Calculated properties

WS₃ in Pbcn (external pressure of 0.5 GPa) was studied in r2SCAN+D3(BJ), where its atomic volume equals 23.5 Å^3/atom. Within DFT (r2SCAN), cubic perovskite CsSnCl₃ is found to have an atomic volume of 34.5 Å^3/atom. As measured, it has a volume of 33.35 Å³/atom (diffraction).